Simulation summary

Compound	Symmetry	Case	Method	Result	observed
Nb2AgF12	-	Br substituting for F (site 3 of 6) in a sheet, 1 in 24	HSE03+SOC	computed widest band gap in the vicinity of the Fermi level 3.455 eV; computed energy of the lowest unoccupied state relative to the highest occupied state 1.105 eV	-
K<sub>2</sub>ReBr<sub>5</sub>Cl	I4mm	-	r2SCAN+rVV10	valence-band separation E<sub>v1</sub> − E<sub>v2</sub> within the VBM spin channel 0.20 eV	-
Sc<sub>3</sub>Co<sub>2</sub>NiSn<sub>3</sub>	P-62m	-	r2SCAN	electronic DOS at the Fermi energy 0.46 per eV per atom	-
Sn<sub>2</sub>PO<sub>4</sub>	C2	-	r2SCAN+rVV10	small-sphere absorption in water over the 400–700 nm range 37 μm²/μm³; small-sphere absorption in water over the 700–1350 nm range 0.43 μm²/μm³	-
B2 strontium oxide	-	-	r2SCAN shifted to the HSE06 gap	energy at which direct absorption first reaches 10 per micrometre 6.29 eV; direct optical absorption coefficient α at λ = 589 nm 0.00 per μm; theoretical maximum power conversion efficiency of a 0.5 μm thick solar cell from direct absorption 0.0 %	-
La<sub>2</sub>Ba<sub>2</sub>S<sub>3</sub>OCl<sub>2</sub>	Pm	-	MACE-MPA-0 (machine-learned potential)	min. optical phonon freq. at Γ (imag. as negative) -97.08 cm^-1	-
ZrVF<sub>6</sub> (100)	Fm-3m	terminated by a half-occupied layer of F over ZrVF<sub>4</sub>, 2 F and ZrVF<sub>4</sub>	r2SCAN+U	surface energy γ 0.5 J/m²	-
BGSe	Pc	on the r2SCAN+rVV10 structure	DD-r2SCANH with spin-orbit coupling	computed smallest direct band-gap energy E<sub>g</sub>,dir 2.93 eV	band gap 2.91 eV (80 K)